Calculated properties

Crystal; Space group; Case; observed; Method; Result
GaPd2LiO6; #12; -; -; r2SCAN; calculated lowest direct bandgap 2.05 eV
W2NaRb3O8; #164; -; -; HSE06; "calculated lowest direct bandgap 6.43 eV; density 4.80 g/cm³; E_hull (compound itself excluded from the hull) 3 meV/atom"
SiHBr; #12; -; -; r2SCAN+rVV10; calculated lowest direct bandgap 2.56 eV
Ru2Fe3Cs3O12; #1; -; -; r2SCAN+U; calculated lowest direct bandgap 0.22 eV
VLiO3; #167; -; VLiO3 (C2/c): band gap = 3.1 eV (powder, 295 K, diffuse reflectance); r2SCAN; calculated lowest direct bandgap 1.03 eV
BeNa2K2P2; #166; -; -; HSEsol; "calculated lowest direct bandgap 1.59 eV; density 1.69 g/cm³; E_hull (compound itself excluded from the hull) 34 meV/atom"
MgAs4; #92; -; -; r2SCAN+rVV10; calculated lowest direct bandgap 1.13 eV
LiBeF3; Ibam; -; -; PBE; calculated lowest direct bandgap 7.72 eV
Sn2CaSrO6; #146; -; -; HSE06; "calculated lowest direct bandgap 4.97 eV; density 5.49 g/cm³; E_hull (compound itself excluded from the hull) 25 meV/atom"
WEuO4; #88; -; -; r2SCAN; calculated lowest direct bandgap 0.26 eV
AuSrH; #129; -; -; r2SCAN; calculated lowest direct bandgap 1.29 eV
In2MgSe4; #111; -; -; HSE06; calculated lowest direct bandgap 2.06 eV
Tl3Fe2Cl9; P63/mmc; -; -; r2SCAN+U+rVV10; calculated lowest direct bandgap 2.20 eV
NaLaTi2O6; R3; -; -; r2SCAN; calculated lowest direct bandgap 2.78 eV
GaAsCl8; #216; -; -; HSE06; calculated lowest direct bandgap 1.97 eV
Li2CN2; #139; -; -; r2SCAN; calculated lowest direct bandgap 4.06 eV
TlSe-type InGaSe2; I4/mcm; -; -; HSE06; calculated lowest direct bandgap 0.17 eV
ZnHgCs2F6; #166; -; -; HSE06; calculated lowest direct bandgap 4.39 eV
Zn2TeSe; #115; -; ZnSe0.5Te0.5 (alloy, F-43m): band gap = 2.3 eV; HSE06+D3; "calculated lowest direct bandgap 2.03 eV; density 5.65 g/cm³; E_hull (compound itself excluded from the hull) 24 meV/atom"
VRb2O3F; #8; -; -; HSE06; calculated lowest direct bandgap 4.79 eV
BaCsAs; #129; -; -; r2SCAN+rVV10; calculated lowest direct bandgap 1.28 eV
RhHg3Se2F5; #12; -; -; HSE06; calculated lowest direct bandgap 1.58 eV
CaFe2O4-type La2BaO4; -; -; -; HSE06; "calculated lowest direct bandgap 4.66 eV; density 6.36 g/cm³; E_hull (compound itself excluded from the hull) 3 meV/atom"
KBH4; P63mc; -; -; HSE06; calculated lowest direct bandgap 8.08 eV
Pb2InBr5; I4/mcm; -; -; HSE06; calculated lowest direct bandgap 3.32 eV
Mn2VCl6; P-31m; -; -; r2SCAN+U; calculated lowest direct bandgap 2.90 eV
Cr3Be4O13; #215; -; -; r2SCAN+U; calculated lowest direct bandgap 2.84 eV
ThBa2Se6; #141; spin-unpolarized; -; r2SCAN+rVV10; calculated lowest direct bandgap 0.56 eV
ZnLuPO; #166; -; -; HSE06; calculated lowest direct bandgap 1.82 eV
ZrLi2Cl6; #148; -; -; HSE06; calculated lowest direct bandgap 4.93 eV
Ac2ZnO4; I4/mmm; -; -; HSE06; "calculated lowest direct bandgap 2.80 eV; density 8.67 g/cm³"
KMoF4; C2/c; -; -; HSE06; "calculated lowest direct bandgap 3.74 eV; density 3.49 g/cm³"